Computed values

[r²SCAN+U] La3Mn2As2F7 (space group Imm2, No. 44): maximum on-site magnetic moment = 4.27 Bohr magnetons, volume magnetization μ0M = 0.00 T, energy of the lowest non-ferromagnetic order relative to the ferromagnetic state = -272 meV per magnetic atom
[DFT-r2SCAN] GeTcO4 (space group Cmcm, No. 63): maximum on-site magnetic moment = 1.63 Bohr magnetons, volume magnetization μ0M = 0.00 T, energy of the lowest non-ferromagnetic order relative to the ferromagnetic state = -29 meV per magnetic atom
[DFT-PBE] Sc2FeCo3 (space group R-3m, No. 166): maximum on-site magnetic moment = 2.17 Bohr magnetons, volume magnetization μ0M = 0.63 T, magnitude of the spin polarisation P at the Fermi energy = 44 %, energy of the lowest non-ferromagnetic order relative to the ferromagnetic state = 29.6 meV per magnetic atom
[HSE06+D3] WF3 (space group C2/m): maximum on-site magnetic moment = 0.80 Bohr magnetons, volume magnetization μ0M = 0.00 T
[DFT-r2SCAN] Co2Cr3MoS8 (space group R-3m): maximum on-site magnetic moment = 2.74 Bohr magnetons, volume magnetization μ0M = 0.28 T
[r²SCAN+U] MgCo2MnO4 (space group P2, No. 3): maximum on-site magnetic moment = 4.22 Bohr magnetons, volume magnetization μ0M = 0.44 T, energy of the lowest non-ferromagnetic order relative to the ferromagnetic state = -51 meV per magnetic atom
[DFT-r2SCAN] Sr4Cu2Ti2O11 (space group I4/mmm): maximum on-site magnetic moment = 0.55 Bohr magnetons, volume magnetization μ0M = 0.00 T, magnitude of the spin polarisation P at the Fermi energy = 0.0 %, energy of the lowest non-ferromagnetic order relative to the ferromagnetic state = -1 meV per magnetic atom
[r²SCAN+U] CaNiF5 (space group C2/m, No. 12): maximum on-site magnetic moment = 1.71 Bohr magnetons, volume magnetization μ0M = 0.11 T, energy of the lowest non-ferromagnetic order relative to the ferromagnetic state = 0.0 meV per magnetic atom
[DFT-r2SCAN] MoPt (space group P4/mmm): maximum on-site magnetic moment = 0.57 Bohr magnetons, volume magnetization μ0M = 0.00 T, magnitude of the spin polarisation P at the Fermi energy = 0.0 %, energy of the lowest non-ferromagnetic order relative to the ferromagnetic state = -10 meV per magnetic atom
[DFT-r2SCAN] ScRu2In (space group Fm-3m) (remark: the magnetic order is undecided): maximum on-site magnetic moment = 0.19 Bohr magnetons, volume magnetization μ0M = 0.07 T, magnitude of the spin polarisation P at the Fermi energy = 19 %, energy of the lowest non-ferromagnetic order relative to the ferromagnetic state = 0.9 meV per magnetic atom
[r²SCAN+rVV10] RbCrS2 (space group R-3m, No. 166) (remark: the magnetic order is undecided): maximum on-site magnetic moment = 2.84 Bohr magnetons, volume magnetization μ0M = 0.41 T, energy of the lowest non-ferromagnetic order relative to the ferromagnetic state = 0.0 meV per magnetic atom
[DFT-r2SCAN] Mn5PtSn2 (space group P-4m2, No. 115): maximum on-site magnetic moment = 4.01 Bohr magnetons, volume magnetization μ0M = 0.95 T, magnitude of the spin polarisation P at the Fermi energy = 25 %, energy of the lowest non-ferromagnetic order relative to the ferromagnetic state = -54 meV per magnetic atom
[DFT-r2SCAN] Y3Co8 (space group Im-3m): maximum on-site magnetic moment = 1.98 Bohr magnetons, volume magnetization μ0M = 0.82 T, magnitude of the spin polarisation P at the Fermi energy = 28 %, energy of the lowest non-ferromagnetic order relative to the ferromagnetic state = 61 meV per magnetic atom
[r²SCAN+U] Ni2FeSbO6 (space group R3, No. 146): maximum on-site magnetic moment = 3.97 Bohr magnetons
[DFT-r2SCAN] Ca7UP2 (space group R-3m): maximum on-site magnetic moment = 2.13 Bohr magnetons, volume magnetization μ0M = 0.00 T, magnitude of the spin polarisation P at the Fermi energy = 0.0 %, energy of the lowest non-ferromagnetic order relative to the ferromagnetic state = -53 meV per magnetic atom
[r²SCAN+U] trinickel tellurate (space group R3, No. 146): maximum on-site magnetic moment = 1.70 Bohr magnetons, volume magnetization μ0M = 0.00 T, energy of the lowest non-ferromagnetic order relative to the ferromagnetic state = -11 meV per magnetic atom [expt.: ordered moment = 1.93 μB (for Ni, taken as equal on the three Ni sites, at 1.5 K, by neutron diffraction, on a powder)]
[DFT-r2SCAN] LaMgGe (space group P4/nmm, No. 129): maximum on-site magnetic moment = 0.31 Bohr magnetons, volume magnetization μ0M = 0.13 T, magnitude of the spin polarisation P at the Fermi energy = 14 %, energy of the lowest non-ferromagnetic order relative to the ferromagnetic state = 16 meV per magnetic atom
[DFT-r2SCAN] KGd5S6 (space group P-3m1): maximum on-site magnetic moment = 7.04 Bohr magnetons, volume magnetization μ0M = 0.30 T, magnitude of the spin polarisation P at the Fermi energy = 11 %, energy of the lowest non-ferromagnetic order relative to the ferromagnetic state = -36 meV per magnetic atom
[r²SCAN+U] Ba3VO3(BO3) (space group P21) (remark: the magnetic order is undecided): maximum on-site magnetic moment = 1.38 Bohr magnetons, volume magnetization μ0M = 0.13 T, energy of the lowest non-ferromagnetic order relative to the ferromagnetic state = 0.0 meV per magnetic atom
[DFT-r2SCAN] UCoAs2 (space group P4/nmm, No. 129) (remark: the magnetic order is undecided): maximum on-site magnetic moment = 2.00 Bohr magnetons, volume magnetization μ0M = 0.09 T, magnitude of the spin polarisation P at the Fermi energy = 49 %, energy of the lowest non-ferromagnetic order relative to the ferromagnetic state = -82 meV per magnetic atom [expt.: saturation moment per atom = 0.45 μB]
[DFT-HSE06] KMnO2 (space group P21/m, No. 11): maximum on-site magnetic moment = 3.27 Bohr magnetons, volume magnetization μ0M = 0.00 T, energy of the lowest non-ferromagnetic order relative to the ferromagnetic state = -55 meV per magnetic atom
[r²SCAN+U] FeMoO(PO4) (space group P4122, No. 91): maximum on-site magnetic moment = 3.48 Bohr magnetons, volume magnetization μ0M = 0.00 T, energy of the lowest non-ferromagnetic order relative to the ferromagnetic state = -28 meV per magnetic atom
[r²SCAN+rVV10] Rb3Ni6S8 (space group Amm2, No. 38) (remark: the magnetic order is undecided): maximum on-site magnetic moment = 0.13 Bohr magnetons, volume magnetization μ0M = 0.03 T, magnitude of the spin polarisation P at the Fermi energy = 74 %, energy of the lowest non-ferromagnetic order relative to the ferromagnetic state = 0.0 meV per magnetic atom
[DFT-r2SCAN] YMnGe (space group P4/nmm, No. 129): maximum on-site magnetic moment = 3.78 Bohr magnetons, volume magnetization μ0M = 0.00 T, magnitude of the spin polarisation P at the Fermi energy = 0.0 %, energy of the lowest non-ferromagnetic order relative to the ferromagnetic state = -114.7 meV per magnetic atom
[DFT-r2SCAN] GdAg2In (space group Fm-3m, No. 225): maximum on-site magnetic moment = 7.13 Bohr magnetons, volume magnetization μ0M = 0.00 T, magnitude of the spin polarisation P at the Fermi energy = 0.0 %, energy of the lowest non-ferromagnetic order relative to the ferromagnetic state = -14 meV per magnetic atom
[DFT-r2SCAN] Rb3Cr2H9 (space group R3m, No. 160): maximum on-site magnetic moment = 2.05 Bohr magnetons, volume magnetization μ0M = 0.00 T, energy of the lowest non-ferromagnetic order relative to the ferromagnetic state = -167 meV per magnetic atom
[DFT-r2SCAN] UMoC (space group R-3m, No. 166): maximum on-site magnetic moment = 0.55 Bohr magnetons, volume magnetization μ0M = 0.00 T, magnitude of the spin polarisation P at the Fermi energy = 0.0 %, energy of the lowest non-ferromagnetic order relative to the ferromagnetic state = -16.7 meV per magnetic atom
[r²SCAN+rVV10] CsScCl3 (space group P63/mmc, No. 194) (remark: the magnetic order is undecided): maximum on-site magnetic moment = 0.27 Bohr magnetons, volume magnetization μ0M = 0.00 T, magnitude of the spin polarisation P at the Fermi energy = 0.0 %, energy of the lowest non-ferromagnetic order relative to the ferromagnetic state = -1 meV per magnetic atom
[DFT-r2SCAN] KMoO3 (space group Pm-3m, No. 221) (remark: the magnetic order is undecided): maximum on-site magnetic moment = 0.08 Bohr magnetons, volume magnetization μ0M = 0.03 T, magnitude of the spin polarisation P at the Fermi energy = 4 %, energy of the lowest non-ferromagnetic order relative to the ferromagnetic state = 0.0 meV per magnetic atom
[DFT-r2SCAN] chromium orthoniobate (space group Cmmm, No. 65): maximum on-site magnetic moment = 2.41 Bohr magnetons, volume magnetization μ0M = 0.00 T, energy of the lowest non-ferromagnetic order relative to the ferromagnetic state = -5 meV per magnetic atom
[r²SCAN+U] LiNiF2 (space group I41/amd, No. 141): maximum on-site magnetic moment = 0.98 Bohr magnetons, volume magnetization μ0M = 0.00 T, energy of the lowest non-ferromagnetic order relative to the ferromagnetic state = -10 meV per magnetic atom
[HSE06+D3] Tl2CuCoFeS4 (space group P4222): maximum on-site magnetic moment = 3.68 Bohr magnetons, volume magnetization μ0M = 0.00 T, energy of the lowest non-ferromagnetic order relative to the ferromagnetic state = -187 meV per magnetic atom